{"formula": "Co2PtNi2Al5", "sg": "P4mm", "case": "neutral Al vacancy (next to 8 Co), 40-atom cell", "xc": "PBEsol", "density of electronic states g(E) within roughly 0.4 eV on either side of the Fermi level [states/eV per atom]": 0.445}
{"formula": "D022 NbPd3", "sg": "I4/mmm", "case": "Zr substituting for Pd (site 1 of 2), 1 in 27", "xc": "r²SCAN", "density of electronic states g(E) within roughly 0.4 eV on either side of the Fermi level [states/eV per atom]": 0.524}
{"formula": "MgZr4Cu", "sg": "P4/mmm", "xc": "r²SCAN-L", "density of electronic states g(E) within roughly 0.4 eV on either side of the Fermi level [states/eV per atom]": 0.870}
{"formula": "RuRhCo", "sg": "I4mm", "case": "neutral Ru vacancy, 27-atom cell", "xc": "PBEsol", "density of electronic states g(E) within roughly 0.4 eV on either side of the Fermi level [states/eV per atom]": 1.372, "spin polarisation near the Fermi level [%]": -6.38, "max. atomic spin moment ms [Bohr magnetons]": 1.313}
{"formula": "Hf4PbGeAs6", "sg": "I-42m", "xc": "HSE06", "density of electronic states g(E) within roughly 0.4 eV on either side of the Fermi level [states/eV per atom]": 0.347, "ω_max(Γ) of the simulation cell [cm^-1]": 251.6, "energy of mixing ΔE_mix (reference states: Hf2GeAs3 and Hf2PbAs3, both in space group P-4m2) [meV/atom]": 21.09}
{"formula": "Ag3Al5Cu2", "sg": "Cm, monoclinic", "case": "neutral V_Al (next to 4 Ag, 6 Al and 2 Cu), 30-atom cell", "xc": "r²SCAN", "density of electronic states g(E) within roughly 0.4 eV on either side of the Fermi level [states/eV per atom]": 0.228}
{"formula": "Au4In2Sb", "sg": "P21/m", "case": "neutral In-on-Au antisite (10-fold site), 28-atom cell", "xc": "HSE06", "density of electronic states g(E) within roughly 0.4 eV on either side of the Fermi level [states/eV per atom]": 0.350}
{"formula": "Cu4Hf2Si4Ti", "sg": "C2/m, monoclinic", "case": "neutral Ti_Cu, 33-atom cell", "xc": "r²SCAN", "density of electronic states g(E) within roughly 0.4 eV on either side of the Fermi level [states/eV per atom]": 0.418}
{"formula": "SV3", "sg": "I-42m, tetragonal", "xc": "PBEsol", "density of electronic states g(E) within roughly 0.4 eV on either side of the Fermi level [states/eV per atom]": 0.834}
{"formula": "AlCo2Si2", "sg": "P-3m1, trigonal", "case": "Au_Al, 1 in 6", "xc": "BLYP", "density of electronic states g(E) within roughly 0.4 eV on either side of the Fermi level [states/eV per atom]": 0.395}
{"formula": "As2Cr3O2Sr2", "sg": "I4/mmm, tetragonal", "case": "spins ferromagnetic", "xc": "MS1", "density of electronic states g(E) within roughly 0.4 eV on either side of the Fermi level [states/eV per atom]": 0.359, "spin polarisation near the Fermi level [%]": -22.68, "max. atomic spin moment ms [Bohr magnetons]": 3.308, "measured": "As2Cr3O2Sr2 (I4/mmm): ordered moment = 2.68 μB (for Cr, neutron powder diffraction)"}
{"formula": "CrHfN4Zr2", "sg": "C2, monoclinic", "case": "on the lattice of HfZr2TiN4", "xc": "r²SCAN", "density of electronic states g(E) within roughly 0.4 eV on either side of the Fermi level [states/eV per atom]": 0.339, "spin polarisation near the Fermi level [%]": 14.85, "max. atomic spin moment ms [Bohr magnetons]": 2.780}